Calculated properties

Calculations on MoAl5 (P321) with r²SCAN yield a volume of 15.1 Å³/atom. In experiments on MoAl5 (P321), the volume is 15.45 Å³/atom (diffraction).
With PBEsol, we obtain for rock-salt LaAs a volume of 28.5 Å³/atom. Experimentally, it has a volume of 28.72 Å³/atom (diffraction).
Calculations on orthorhombic Co-Ni-Al compound Co₂Ni₃Al₃ (Amm2) (at 2.5 GPa) with PBEsol yield a volume of 11.1 Å³/atom.
With PBEsol, we obtain for tetragonal Zr-Ir-Au compound ZrIr₂Au (P4/mmm) (uniaxial [001] strain of +2%) a volume of 16.0 Å³/atom.
With PBEsol, we obtain for W3Ta (Pmm2) a volume of 16.4 Å³/atom.
Calculations on monoclinic Pt-Au-Ag compound PtAuAg₁₀ (Cm) with EAM (force field) yield a volume of 16.8 Å³/atom.
With optB88-vdW, we obtain for CdBi3N (Pm-3m) a volume of 26.1 Å³/atom.
Calculations on Mg2Ni2In (Immm) with r²SCAN yield a volume of 16.4 Å³/atom.
Calculations on Ho5Pt2Te2 (Cmcm) with r²SCAN yield a volume of 26.1 Å³/atom.
With r²SCAN, we obtain for La4Al (C2/m) a volume of 32.9 Å³/atom.
With HSE06+D3, we obtain for rhombohedral zinc telluride (ZnTe) (R3̄m) a volume of 28.3 Å³/atom. Experimentally, ZnTe (F-43m) has a volume of 28.22 Å³/atom (diffraction).
Calculations on hexagonal Zr-Ti-Al compound ZrTiAl (P6₃/mmc) with r²SCAN yield a volume of 18.5 Å³/atom.